1. monoclinic BaSnS2(001) (P21/c), terminated by S over Sn, from the bulk band edges: r2SCAN+rVV10 surface ionisation energy 4.45 eV
2. C14H24Ag2F4O4S4 (P-1): r2SCAN+rVV10 silver electric field gradient (V_zz) 16.6 ×10²¹ V/m², η of the EFG at Ag 0.51
3. WNi3 (Pmmn): r2SCAN+rVV10 cell volume per atom 11.5 A^3/atom
4. orthorhombic Pr2NCl3 (Ibam): r²SCAN (remark: elastically unstable) elastic stiffness C11 76.4 GPa, elastic stiffness C12 34.8 GPa, elastic stiffness C13 19.0 GPa, elastic stiffness C22 90.1 GPa, elastic stiffness C23 32.6 GPa, elastic stiffness C33 106 GPa
5. tetragonal Cs2InV2F7 (I4/mmm): r2SCAN+U magnitude of e²qQ/h at the In site 3.28 MHz, highest pure quadrupole resonance frequency of indium 0.546 MHz, vanadium electric field gradient (V_zz) -1.48 ×10²¹ V/m², η of the EFG at V 0.00, magnitude of e²qQ/h at the V site 1.86 MHz, highest pure quadrupole resonance frequency of vanadium 0.398 MHz
6. rhombohedral TlMg6AlSn8(BO3)16 (R-3): r²SCAN calculated density 4.77 g/cm³, crystal binding energy relative to isolated atoms 5.89 eV/atom
7. orthorhombic MgTiO3 (magnesium titanate) (Cmcm): PBEsol (remark: without LO-TO splitting) highest-frequency Γ mode without LO–TO splitting 702 1/cm [experiment: MgTiO3 (R-3): highest zone-centre phonon = 714 cm⁻¹ (powder, 293 K, Raman spectroscopy)]
8. YCr2AlO6 (R3), R3 order with 62% unlike pairs: r2SCAN+rVV10 (remark: not the ground state) cell volume per atom 10.2 A^3/atom
9. Ni(111) on TiO2(001) (brookite structure): r2SCAN+rVV10 separation between the metal and substrate slabs 1.80 Å
10. CuSbAsO6 (C2/c): r²SCAN elastic stiffness C44 37.6 GPa, elastic stiffness C55 30.8 GPa, elastic stiffness C66 88.1 GPa, elastic stiffness C15 -16.4 GPa, elastic stiffness C25 9.2 GPa, elastic stiffness C35 6.8 GPa
11. trigonal CsKLi2Te2 (P-3m1): PBEsol lowest optical phonon frequency at Γ (imaginary shown as negative) 46.58 1/cm, mean high-frequency relative permittivity 4.623, long-wavelength index of refraction (isotropic average) 2.150, birefringence Δn (n_e − n_o) -0.017
12. rhombohedral Ca3Fe2(SeO3)6 (R-3c): r2SCAN+U and HSE06 wavenumber ν̃ of the most intense IR line 631 1/cm, integrated intensity of the strongest infrared absorption band 3687 km/mol, total infrared absorption intensity 18766 km/mol, ω_LO,max 871 1/cm
13. cubic perovskite lanthanum ferrite: WC electronic DOS in a window of about ±0.2 eV centered on the Fermi energy 0.451 states/eV per atom, spin polarisation of the electronic states near the Fermi level -54.87 %, maximum site-projected spin moment 2.650 μB [experiment: LaFeO3 (Pnma): ordered moment = 4.4 μB (for Fe, 110 K, neutron powder diffraction)]
14. α-strontium phosphate (R-3m), holes: HSE06+SOC maximum S²σ/τ at 300 K 14 ×10¹⁰ W/(m K² s), maximum S²σ/τ at 600 K 26 ×10¹⁰ W/(m K² s), maximum S²σ/τ at 900 K 28 ×10¹⁰ W/(m K² s)
15. monoclinic HfMoCo2Si2 (P21/m): r2SCAN+rVV10 bulk modulus B 227 GPa
16. K2NiF4-type Ba2ZrO4, Zr-site Al: r2SCAN with HSE06 band edges (remark: further charges may be stable) ZPL energy for electron capture by the 0 charge state 3.50 eV, Franck–Condon shift for electron capture at charge 0 0.97 eV, avg. phonon energy (e⁻ capture at q = 0) 50 meV, lower bound on the HR factor for electron capture at charge 0 19.4, classical barrier for nonradiative electron capture in the 0 charge state 1.64 eV, PL peak position for radiative electron capture by the 0 charge state 2.53 eV
17. tetragonal SrPdAl5 (P4/mmm): r²SCAN average Sr Bader charge 1.05 e, average Pd Bader charge -3.54 e, average Al Bader charge 0.50 e
18. trigonal AgSbF6 (silver hexafluoroantimonate) (P-31c): r²SCAN first-neighbor distance r(Sb–F) 1.90 Å, first-neighbor distance r(Ag–F) 2.45 Å
19. orthorhombic AgMnPaS4 (Imma): r²SCAN first-neighbor distance r(Ag–S) 2.50 Å, first-neighbor distance r(Mn–S) 2.56 Å, first-neighbor distance r(Pa–S) 2.61 Å
20. Cu9SbAs2S12 (I-42m), at 300 K: r²SCAN lattice thermal conductivity 4.7 W/m·K, isotopically pure lattice thermal conductivity 4.7 W/m·K, lattice thermal conductivity at a crystallite size of 100 nm 2.6 W/m·K, lattice thermal diffusivity α_L 2.3 mm²/s, heat capacity at constant volume (C_v) 2.05 MJ/(m³ K), anharmonic linewidth/frequency (heat-capacity-weighted, %) 3.1
21. tetragonal Sc4SiTe3 (I4/mmm): r²SCAN plasma frequency 3.48 eV, root mean square (RMS) electron velocity on the Fermi surface 4.92 ×10⁵ m/s, interconnect figure of merit ρλ 20.9 ×10⁻¹⁶ Ω m², lowest plasma frequency ω_p 2.20 eV, maximum plasma frequency 3.96 eV, product of resistivity and electron mean free path along the most favourable axis 16.6 ×10⁻¹⁶ Ω m²
22. PdPt2AgB (P4/mmm): r²SCAN Pd 4d orbital occupancy per atom 9.3, occupied Pd 4d band centre relative to E_F -2.85 eV, Pt 5d orbital occupancy per atom 9.0, occupied Pt 5d band centre relative to E_F -3.29 eV, Ag 4d orbital occupancy per atom 9.9, occupied Ag 4d band centre relative to E_F -3.74 eV
23. Na2CuGaF7 (C2/c): HSE06 computed minimum direct energy gap 4.74 eV
24. β-aluminum hydride, at 300 K: r²SCAN lattice thermal conductivity 36 W/m·K, isotopically pure lattice thermal conductivity 36 W/m·K, lattice thermal conductivity at a crystallite size of 100 nm 17 W/m·K, lattice thermal diffusivity α_L 26 mm²/s, heat capacity at constant volume (C_v) 1.40 MJ/(m³ K), anharmonic linewidth/frequency (heat-capacity-weighted, %) 0.92
25. monoclinic SrTiO3 (strontium titanate) (P21/m), at 300 K: r²SCAN lattice thermal conductivity along the a axis 4.3 W/m·K, κ_L along b 7.9 W/m·K, κ_L along c 3.6 W/m·K [experiment: SrTiO3 (Pm-3m): thermal conductivity = 10.91 W/(m K) (300 K); SrTiO3 (cubic, Pm-3m): thermal conductivity = 12.5 W/(m K) (single crystal, 250 K)]
26. triclinic VS2I2 (P-1): r2SCAN+rVV10 formation enthalpy -0.60 eV/atom
27. orthorhombic antimony selenide: r2SCAN+rVV10 shifted to the HSE06 gap computed absorption threshold measured from the band-gap energy 0.10 eV, absorption threshold for vertical transitions at α = 10 μm⁻¹ 1.84 eV, direct optical absorption coefficient α at λ = 589 nm 26 per μm, maximum theoretical PV efficiency for a 0.5-micrometer-thick absorber (direct absorption only) 29.7 %
28. tetragonal In5P4Sb (I-4m2), -1% biaxial strain in the (001) plane: PET-OMAD-S (machine-learned potential) E_strained − E_unstrained 1.305 meV atom⁻¹, ⟨σ_∥⟩ (tension positive) -0.772 GPa
29. tetragonal Ni3Pd5 (P4/mmm): r²SCAN cell volume per atom 13.4 A^3/atom
30. tetragonal Cs2TlCaCl5 (P4/mmm): r2SCAN+rVV10 average Cs Bader charge 0.87 e, average Tl Bader charge 0.77 e, average Ca Bader charge 1.57 e, average Cl Bader charge -0.82 e
31. tetragonal Ta2NiRh (I4/mmm): r²SCAN product of resistivity and electron mean free path along the least favourable axis 7.97 ×10⁻¹⁶ Ω m²
32. orthorhombic Nb4Mo3Ir (Pmmm): HSE06 lowest optical phonon frequency at Γ (imaginary shown as negative) 100.3 1/cm